Simulation summary

Task: estimate the r2SCAN result for AuCm3O6 (P-1).
Answer: cell volume per atom 14.8 Å^3/atom

Task: estimate the r2SCAN result for tetragonal MnIr3 (I4/mmm, tetragonal).
Answer: cell volume per atom 13.9 Å^3/atom

Q: What does r2SCAN give for half-Heusler lanthanum platinum bismuthide (F-43m, cubic)?
A: The cell volume per atom is 27.8 Å^3/atom.

Task: estimate the r2SCAN result for hexagonal Y3CuAl3Si2 (P-62m, hexagonal).
Answer: cell volume per atom 19.1 Å^3/atom

Task: estimate the r2SCAN+rVV10 result for orthorhombic GaSbS (Pnma, orthorhombic).
Answer: cell volume per atom 24.7 Å^3/atom

Task: estimate the OFR2 result for Ti10CdIn (C2/m).
Answer: cell volume per atom 17.4 Å^3/atom

Q: What does r2SCAN+rVV10 give for monoclinic Rb3Mn2S4 (C2/c, monoclinic)?
A: The cell volume per atom is 27.8 Å^3/atom.

Q: What does BEEF-vdW give for monoclinic tin sesquisulfide (P2_1/m, monoclinic)?
A: The cell volume per atom is 26.2 Å^3/atom.
In the lab, Sn2S3 (Pnma) shows a volume of 23.28 Å³/atom (diffraction).